Calculated properties

When ZnHgSeTe [Cm, no. 8] is calculated with r²SCAN, the volume is 28.9 Å³/atom.
We ran r²SCAN on YS2 [P21/c] and found that its volume is 20.2 Å³/atom.
We ran r²SCAN on Na<sub>2</sub>AgPS<sub>4</sub> [Pmn2<sub>1</sub>, no. 31] and found that its volume is 22.2 Å³/atom.
When Cd2Hg2STe3 [Pmm2] is calculated with PET-OMAD-S (machine-learned potential), the volume is 31.9 Å³/atom.
When Sb2O3 (Fd-3m) at ambient pressure is measured, the volume is 17.10 Å³/atom (diffraction). We ran PET-OMat-S (machine-learned potential) on antimony(III) oxide [P6<sub>3</sub>mc, no. 186] (under 8 GPa) and found that its volume is 13.2 Å³/atom.
We ran r2SCAN+rVV10 on SiNCl [Pca2<sub>1</sub>, no. 29] and found that its volume is 17.4 Å³/atom.
We ran PET-OMat-S (machine-learned potential) on AgCdHgAlS<sub>4</sub> [Ama2, no. 40] and found that its volume is 24.2 Å³/atom.
We ran r²SCAN on TaNi4Ga [C2/m] and found that its volume is 12.1 Å³/atom.
We ran CHGNet 0.3.0+D3(BJ) (machine-learned potential) on Sc<sub>3</sub>Al<sub>2</sub>N<sub>5</sub> [R-3m, no. 166] (ε<sub>biax</sub> = +1% in the (0001) plane) and found that its volume is 10.1 Å³/atom.
When Sc<sub>2</sub>MgZr [P4/mmm, no. 123] is calculated with r²SCAN, the volume is 23.8 Å³/atom.
We ran r²SCAN on Sc4Co3Zn [P4/mmm] and found that its volume is 16.4 Å³/atom.
We ran HSE06 on CsRb<sub>2</sub>Cl<sub>3</sub> [P-3m1, no. 164] and found that its volume is 39.0 Å³/atom.
In experiments on unstrained C7H4Cl2O (P21), the volume is 12.56 Å³/atom (120 K, diffraction). When C<sub>7</sub>H<sub>4</sub>Cl<sub>2</sub>O [P2<sub>1</sub>, no. 4] (ε<sub>biax</sub> = -1.5% in the (001) plane) is calculated with rVV10, the volume is 12.0 Å³/atom.
We ran r2SCAN+U on Rb<sub>2</sub>NiRh<sub>3</sub>F<sub>12</sub> [R-3m, no. 166] and found that its volume is 15.6 Å³/atom.
When Ti<sub>6</sub>MoFe [I4/mmm, no. 139] is calculated with PET-OMat-S (machine-learned potential), the volume is 15.9 Å³/atom.
We ran PET-OMAD-S (machine-learned potential) on dinickel germanide [P6<sub>3</sub>/mmc, no. 194] (under uniaxial strain of +0.8% in the [11-20] direction) and found that its volume is 11.4 Å³/atom.
When GaAlP2 [P3m1] (+1% uniaxial strain along [11-20]) is calculated with PBEsol, the volume is 20.4 Å³/atom.
We ran PET-OMat-S (machine-learned potential) on Co<sub>3</sub>Ag<sub>4</sub>Cu [P2/m, no. 10] (ε<sub>biax</sub> = +1% in the (001) plane) and found that its volume is 14.8 Å³/atom.
When InGeTe<sub>3</sub> [R-3, no. 148] is calculated with optB86b-vdW, the volume is 31.7 Å³/atom.
When Ba2LaTaO6 [R-3] is calculated with PET-OMAD-S (machine-learned potential), the volume is 16.1 Å³/atom.
When UFeC2 [P4/nmm] (no spin) is calculated with r²SCAN, the volume is 10.9 Å³/atom.
When unstrained Fe3Si (Fm-3m) is measured, the volume is 11.24 Å³/atom (diffraction). We ran PET-OMat-S (machine-learned potential) on D03 triiron silicide (under uniaxial strain of +2.4% in the [001] direction) and found that its volume is 10.9 Å³/atom.
We ran r²SCAN on HfTiN [Pmn2<sub>1</sub>, no. 31] and found that its volume is 13.8 Å³/atom.
We ran PBEsol on Sc<sub>2</sub>BC<sub>2</sub> [I4/mmm, no. 139] (ε<sub>biax</sub> = +0.75% in the (001) plane) and found that its volume is 11.7 Å³/atom.
We ran r²SCAN on RuOF<sub>2</sub> [P2<sub>1</sub>, no. 4] and found that its volume is 11.4 Å³/atom.
When ZrSnO<sub>4</sub> [P2/c, no. 13] is calculated with r²SCAN, the volume is 12.2 Å³/atom.
Experiment gives Ba2MgWO6 (Fm-3m) a volume of 13.35 Å³/atom (diffraction). When cubic double perovskite barium magnesium tungstate is calculated with PET-OMAD-S (machine-learned potential), the volume is 13.2 Å³/atom.
We ran r²SCAN on YTa<sub>3</sub>C<sub>4</sub> [Cmmm, no. 65] and found that its volume is 12.0 Å³/atom.
We ran PBEsol on WMoNi<sub>2</sub> [Pm, no. 6] and found that its volume is 12.8 Å³/atom.
When Cs<sub>2</sub>GeClBr<sub>5</sub> [I4mm, no. 107] is calculated with PBEsol, the volume is 33.0 Å³/atom.
When tetragonal BrCl5Cs2Ru [I4mm] (+0.75% uniaxial strain along [100]) is calculated with r²SCAN, the volume is 31.0 Å³/atom.
When RuIr2Co2 [P-3m1] (spins parallel) is calculated with PBEsol, the volume is 12.7 Å³/atom.